AgTeO$_3$ [No. 11]
functional: r²SCAN
second-order elastic constant C$_{44}$: 24.2 GPa
second-order elastic constant C$_{55}$: 28.7 GPa
second-order elastic constant C$_{66}$: 47.1 GPa
second-order elastic constant C$_{15}$: -4.5 GPa
second-order elastic constant C$_{25}$: -5.8 GPa
second-order elastic constant C$_{35}$: -9.5 GPa

Sr7Ir4O19 [P-1]
functional: r²SCAN
hull distance: 0.0 meV atom⁻¹
cohesive energy (E$_{coh}$): 5.16 eV/atom
D$_{calc}$: 7.13 g cm⁻³
formation energy E$_f$ calculated with spin–orbit coupling (SOC): -1.999 eV/atom

Pd$_5$CrSb [No. 123]
functional: r²SCAN
bulk resistivity times mean free path along the axis where the product is largest: 17.0 ×10⁻¹⁶ Ω m²

Pt2SnVSe6 [Pm]
functional: r²SCAN+rVV10
D$_{calc}$: 7.97 g cm⁻³
E$_{compound}$ − E$_{competing}$ phases: 86 meV atom⁻¹
cohesive energy (E$_{coh}$): 4.23 eV/atom
DOS at E$_F$: 0.23 per eV per atom

GaPtTa [No. 194]
functional: DFT-LDA
lowest zone-centre optic mode frequency (negative when imaginary): 37.10 1/cm

Cu$_4$Mg$_2$Ca [No. 139]
functional: r²SCAN
unscreened Drude plasma frequency ħω_p: 5.86 eV
lowest unscreened intraband plasma energy over electric-field directions: 5.57 eV
lowest bulk plasmon energy: 11.58 eV
plasmonic quality factor −ε$_1$/ε$_2$ at 633 nm: 1.8
solar absorptance of an opaque sample: 24 %
T$_{lum}$ (film thickness 10 nm): 37 %

CuNiSb$_2$ [No. 164]
functional: r²SCAN
remark: without LO-TO splitting
highest Γ-point phonon frequency: 226 1/cm

Pb3SnSe4 [R-3m]
functional: HSE
computed electronic band gap: 0.47 eV

WSe$_2$ [No. 186]
functional: r²SCAN+SOC
remark: The undoped crystal's own electrons and holes change the coefficient by 10 μV/K or more up to 10¹⁸ per cm³ at 900 K, and the second set's often at heavier doping and lower temperature too. Those values hang on the gap, and on giving electrons and holes the same relaxation time. r2SCAN usually makes a gap too narrow. HSE06 gives these bands a gap of 1.46 eV
ratio of electrical conductivity to relaxation time at 600 K without doping: 0.00017 ×10¹⁸ per Ω m s
ratio of electrical conductivity to relaxation time at 900 K without doping: 0.012 ×10¹⁸ per Ω m s

BaMg$_2$As$_2$O$_8$ [No. 148]
functional: r²SCAN
pressure coefficient dω/dp of the highest optical phonon: 5.0 cm-1/GPa
γ$_i$ of the highest-frequency mode: 0.29
γ$_{min}$ for phonon modes with ω ≥ 50 cm-1: 0.1
bulk modulus of elasticity: 53 GPa

Sn$_3$Rh$_2$NiSc$_3$ [No. 189]
functional: r²SCAN
DOS at the Fermi level (SOC included): 0.27 per eV per atom

Tl$_3$Pt$_2$ [No. 164]
functional: AM05
formation energy from the elements: 0.02 eV/atom

Sn$_2$ZnCdO$_6$ [No. 146], constrained to the CoZnSn$_2$O$_6$ lattice
functional: GGA-PBEsol
lowest zone-centre optic mode frequency (negative when imaginary): 120.0 1/cm

PdCuTlCl$_5$ [No. 15]
functional: r²SCAN+U+rVV10
V$_{zz}$(Tl): 13.0 ×10²¹ V/m²
thallium electric field gradient (EFG) asymmetry parameter: 0.04
V$_{zz}$(Cu): 1.54 ×10²¹ V/m²
copper electric field gradient (EFG) asymmetry parameter: 0.71
absolute value of the nuclear quadrupole coupling constant of copper: 8.19 MHz
highest pure quadrupole resonance frequency of copper: 4.43 MHz

Ag2CdSiS4 [Pmn21]
functional: r²SCAN
aa component of the lattice thermal conductivity tensor at 300 K (BTE with r2SCAN force constants): 0.85 W m-1 K-1
r2SCAN lattice thermal conductivity κ$_L$ in the b direction at 300 K from the phonon Boltzmann equation: 0.62 W m-1 K-1
κ$_L$,c(300 K) from DFT (r2SCAN) + phonon BTE: 0.80 W m-1 K-1
phonon mean free path at 50% cumulative lattice thermal conductivity at 300 K (BTE, r2SCAN): 31.0 nm
mean κ$_{lat}$ at 300 K with no phonon–isotope scattering (r2SCAN phonon BTE): 0.76 W m-1 K-1
fractional four-phonon contribution to the inverse lifetime of heat-carrying phonons at 300 K from Boltzmann transport theory at the r2SCAN level: 26.6 %

Ni$_2$Ti$_4$O [No. 227], Al at infinite dilution
functional: r²SCAN
remark: it replaces Ti
ΔH$_{sol}$ at saturation: 0.10 eV
volume change of the host lattice: -4.1 Å³ per solute atom

Bi$_2$Hg$_2$Sr [No. 141]
functional: r²SCAN
D$_{calc}$: 8.12 g cm⁻³
E$_{compound}$ − E$_{competing}$ phases: 83 meV atom⁻¹
cohesive energy (E$_{coh}$): 1.80 eV/atom

marcasite FeS$_2$ [No. 58]
functional: r²SCAN
bulk modulus B: 155 GPa
expt.: bulk modulus = 146.5 GPa (powder, high-pressure X-ray diffraction)

monoclinic CuF$_2$
functional: r²SCAN
average self-force constant of Cu: 238 N/m
average self-force constant of F: 123 N/m

VS$_2$ [No. 166]
functional: r²SCAN+rVV10
solar absorptance of an opaque sample: 57 %
T$_{lum}$ (film thickness 10 nm): 37 %
spectral extent of optical hyperbolicity: 0.00 eV
mean imaginary part of the interband dielectric function from 800 to 2500 nm: 22

Al$_3$In$_3$PAs$_5$ [No. 6], $\mathrm{Si_{As}}$ center (site 3 of 5), substituted fraction x = 1/10
functional: DFT-LDA
computed energy gap between occupied and unoccupied states: 0.000 eV

B$_2$O$_3$-I
functional: r²SCAN
D$_{calc}$: 2.53 g cm⁻³
E$_{compound}$ − E$_{competing}$ phases: -1553 meV atom⁻¹
cohesive energy (E$_{coh}$): 6.72 eV/atom
expt.: density = 2.56 g/cm³ (B2O3-I (hexagonal)), cohesive energy = 6.4718 eV per atom (hexagonal, 0 K)

ZnLa$_2$BaS$_5$ [No. 140], $\mathrm{H_{i}}$ center, optimal growth conditions for forming the defect
functional: r²SCAN with HSE06 band edges
formation energy ΔE$_f$ with the Fermi level at the center of the bandgap: 1.11 eV

InHf$_4$C$_2$Sb(11-20) surface [No. 187], thickness t = 5.0 Å
functional: r²SCAN
specific surface energy: 2.03 J m-2